DFT results

Crystal	Symmetry	Case	Method	Remark	Result	observed
ordered Zr0.5Ti0.5B2	P6/mmm, No. 191	-	HSE06	-	calculated electronic band gap 0.00 eV	-
Pt2PdSrO6	Cmmm, No. 65	-	r2SCAN shifted to the HSE06 gap	-	index of refraction for a-polarized light (589 nm) 3.03; index of refraction along b at a wavelength of 589 nm 3.06; nc(589 nm) 3.23	-
Pt4BaSi4(100) surface	I4/m, No. 87	8.4 Å thick film	HSE06	-	calculated electronic band gap 0.00 eV	-
CoMnFe2Sr2Si4	C222, No. 21	-	PBEsol	-	magnetic moment per atom 0.18 Bohr magnetons per atom	-
AgNiLa	Cmcm, No. 63	-	r2SCAN	-	average volume per atom 21.2 Å^3/atom	-
Bi2AgY(001) surface	P4/nmm, No. 129	outermost layer a half-occupied layer of Bi, subsurface Y	r2SCAN+rVV10	-	mean in-plane tensile surface stress 1.2 N/m	-
non-crystalline Si-Ta-O (cation ratio Si:Ta = 71:29)	-	-	r2SCAN	a learned potential made the glass	formation energy -2.922 eV per atom	-
B2 YMg	Pm-3m	neutral Y vacancy, Y-rich	r2SCAN	-	defect formation energy 1.96 eV	-
Zn2Au10Sr(111) surface	Fmmm, No. 69	-	r2SCAN	-	surface energy σ 0.86 J/m2	-
non-crystalline ZrSiO4	-	lanthanum substituting for zirconium (La_Zr), mean of the individual site values	HSE06	this method failed its lab check; a learned potential made the glass	acceptor ionization energy (−/0) 1.48 eV; transition level ε(−/0) measured down from the CBM 4.09 eV	-
AcVO4	I41/amd	(310) surface	r2SCAN+rVV10	-	surface energy σ 0.77 J/m2	-
HgI	I4/mmm, No. 139	-1% equibiaxial strain in (001)	r2SCAN+D3(BJ)	-	calculated electronic band gap 1.64 eV	HgI (I4/mmm): band gap = 2.37 eV (at 300 K, by optical absorption, on a single crystal)